Compound, Symmetry, Case, Method, Remark, Result, measured
Ba3BN3, P4/mmm, -, r2SCAN meta-GGA, -, percent change in lattice parameter a per 1% change in volume 0.39; Δc/c_0 in percent at a ΔV/V_0 of 1% 0.22, -
Sc-Ag-Ni-Li compound Sc4AgNi2Li, "R-3m, No. 166", -, GGA-PBEsol, -, ΔE_f -0.27 eV atom⁻¹, -
Ca2MnH6, Fm-3m, -, r2SCAN meta-GGA, -, energy above the hull (EAH) 0.0 meV per atom; E_coh 2.90 eV atom⁻¹; ρ_calc 2.65 g/cm^3, -
InSe (indium monoselenide), "Pnnm, No. 58", -, GGA-PBEsol, doubtful: it relaxed to a cell whose proportions differ from the given one's by over 8%, ΔE_f -0.47 eV atom⁻¹, InSe (phase not stated): formation enthalpy -28 kcal/mol (298 K)
HfGeO4, I-4m2, -, GGA-PBEsol, -, K_0 185 GPa, HfGeO4 (I41/a): bulk modulus 242 GPa (high-pressure angle-dispersive powder X-ray diffraction)
BiF3 (bismuth trifluoride), "Cmcm, No. 63", -, r2SCAN meta-GGA, -, static k value 105.3, -
baddeleyite-type titanium dioxide, -, "Si(Ti), in the growth that favours it most", r2SCAN with HSE06 band edges, -, energy of defect formation with the Fermi level at the gap centre 1.50 eV, -
Nb3Cu, P4/nmm, "neutral Nb vacancy (next to 5 Cu and 4 Nb), 32-atom cell", HSE06 hybrid DFT, -, DOS within ~0.4 eV of E_F 0.756 states/eV per atom, -
Ti3CrB4 (titanium chromium boride), "Pmmm, No. 47", -, r2SCAN meta-GGA, -, shear modulus G 203 GPa; modulus of elasticity in tension 464 GPa; Poisson's ratio σ 0.14; ρ_calc 4.94 g/cm^3; bulk modulus 215 GPa; universal elastic anisotropy (A_U) 0.10, -
Ti-Ag-Bi compound Ti6AgBi, "Amm2, No. 38", -, r2SCAN meta-GGA, -, Ti 3d contribution to N(E_F) in states per eV per Ti atom 0.83; Ag 4d contribution to N(E_F) in states per eV per Ag atom 0.086; Bi 6s contribution to N(E_F) in states per eV per Bi atom 0.007; Bi 6p contribution to N(E_F) in states per eV per Bi atom 0.068, -
HfNbMn, I4mm, -, r2SCAN meta-GGA, -, ρλ product along the least favorable axis 16.3 ×10⁻¹⁶ Ω m², -
AgCuHgI4 (silver copper mercury iodide), "P222, No. 16", -, r2SCAN+rVV10, -, V/N 34.6 A^3/atom, -
Ba3P2Se8, "P-3m1, No. 164", -, r2SCAN+rVV10, -, density of states effective mass for electrons 0.37 m₀; 300 K effective density of conduction-band states N_C 5.6e+18 cm⁻³; splitting between the lowest and second-lowest conduction bands 0.62 eV; m_h 0.60 m₀; density of states effective mass of holes 1.3 m₀; effective density of states in the valence band at 300 K 3.7e+19 cm⁻³, -
trirutile LiFe2F6, "P42nm, No. 102", -, r2SCAN+U, -, mean phonon frequency ⟨ω⟩ for Li atoms 325 1/cm; mean phonon frequency ⟨ω⟩ for Fe atoms 244 1/cm; mean phonon frequency ⟨ω⟩ for F atoms 292 1/cm, -
C20H14ClNO2, "P-1, No. 2", -, r2SCAN+rVV10, -, calculated bandgap 2.34 eV, -
Ta2WTiC4 (tantalum tungsten titanium carbide), "Cmmm, No. 65", -, GGA-PBEsol, -, lowest optical-branch frequency at the BZ center (negative for an imaginary mode) 74.23 1/cm, -
La2PI2, "P-3m1, No. 164", -, r2SCAN+rVV10, -, zz component of the I electric-field-gradient tensor in its principal axis system 2.88 ×10²¹ V/m²; quadrupole asymmetry parameter for iodine 0.00; I NQCC (absolute value) 47.9 MHz; maximum iodine nuclear quadrupole resonance (NQR) frequency 14.4 MHz, -
ordered Mg0.5Cd0.5Sn2O3, "Pm, No. 6", -1% biaxial strain in the (001) plane, r2SCAN+D3(BJ), -, lattice constant a 5.608 angstrom; b-axis length 3.927 angstrom; c 9.372 angstrom; ρ_calc 5.694 g/cm^3; ⟨d_NN⟩ 2.087 angstrom; shortest Mg–neighbor distance in the first coordination shell 1.938 angstrom, -
Cs3Sr2UTe6 (cesium strontium uranium telluride), "C2/m, No. 12", at 300 K, r2SCAN+rVV10, -, phonon frequency below which 50% of the heat is carried for a grain size of 100 nm 32 1/cm; phonon frequency below which 90% of the heat is carried for a grain size of 100 nm 72 1/cm, -
Ti5Au2C3 (titanium gold carbide), "R-3m, No. 166", -, r2SCAN meta-GGA, -, Fermi-level DOS including spin-orbit effects 0.68 per eV per atom, -
Lu2Sn2O7 (lutetium stannate), "C2/m, No. 12", -, SevenNet-l3i5 (machine-learned potential), -, lowest optical-branch frequency at the BZ center (negative for an imaginary mode) -58.06 1/cm, -
HfTiS6, Pm, -, r2SCAN meta-GGA, -, calculated bandgap 0.86 eV, -
RbScVBr6, P-31c, -, r2SCAN+U+rVV10, -, zz component of the Br electric-field-gradient tensor in its principal axis system -13.2 ×10²¹ V/m²; quadrupole asymmetry parameter for bromine 0.25; Br NQCC (absolute value) 98.8 MHz; maximum bromine nuclear quadrupole resonance (NQR) frequency 49.9 MHz, -
ordered Cd0.5Zn0.5Te, "I-42d, No. 122", "Li(Zn), in the growth that favours it most", r2SCAN+rVV10 with HSE06 band edges, -, energy of defect formation with the Fermi level at the gap centre 0.03 eV, -
Ni-Ga compound Ni3Ga, "I4/mmm, No. 139", -, r2SCAN meta-GGA, -, stiffness matrix element C13 193.9 GPa; stiffness matrix element C33 230.6 GPa; stiffness matrix element C44 130.1 GPa; polycrystalline Poisson's ratio ν (Hill average) 0.347; longitudinal sound velocity v_l (polycrystalline) 5.688 km/s; transverse acoustic velocity v_T in polycrystalline form 2.752 km/s, -
(YxDy1−x)2O3 (x = 0.75), "Ia-3, No. 206", random substitutional alloy, r2SCAN meta-GGA, -, ΔE_f -3.88 eV atom⁻¹, -
La-Pd-Ga-Al compound La2PdGa3Al4, "P-4m2, No. 115", -, r2SCAN meta-GGA, -, nearest-neighbour bond length d(Ga–Al) 2.53 angstrom; nearest-neighbour bond length d(Pd–Al) 2.53 angstrom; nearest-neighbour bond length d(La–Ga) 3.29 angstrom, -
MnRhBe2, Fm-3m, "double counting: fixed, bands: pbesol, kelvin: 600", PBEsol+DMFT at 600 K with a fixed double counting, -, "spectral weight on magnetic ions normalised to the total at the poorer edge of the DMFT energy gap, assigned 0 if there is no gap or a broad band sets it 0.00 %", -
In3SnO6 (indium tin oxide), "R-3, No. 148", -, r2SCAN meta-GGA, "metallic, and in good metals electrons carry most of the heat", electronic thermal conductivity from the Wiedemann–Franz law at 300 K 44 W/(m·K); ratio of bulk modulus to shear modulus 2.94; longitudinal speed of sound 5.66 km/s; S-wave velocity V_S 2.74 km/s; average acoustic velocity 3.08 km/s; characteristic Debye temperature Θ 385 K; minimal lattice thermal conductivity (k_min) 1.1 W/(m·K), -
Na2AgAsS4, "I-4, No. 82", -, r2SCAN+D3(BJ), -, hole conductivity effective mass (directional harmonic mean) 1.194 m₀, -
CoTcO3 (cobalt technetium oxide), "R-3, No. 148", (0001) face, r2SCAN meta-GGA, -, surface energy γ 0.81 J m⁻², -
RbK2CrO4 (rubidium potassium chromium oxide), "Fmm2, No. 42", -, r2SCAN+U shifted to the HSE06 gap, -, "calculated E_onset − E_g 1.63 eV; E_onset (direct absorption, α = 10/μm) 4.18 eV; optical absorption coefficient for vertical transitions at a wavelength of 589 nm 0.00 per μm; ideal solar cell efficiency η (thickness L = 0.5 μm, direct absorption) 0.2 %", -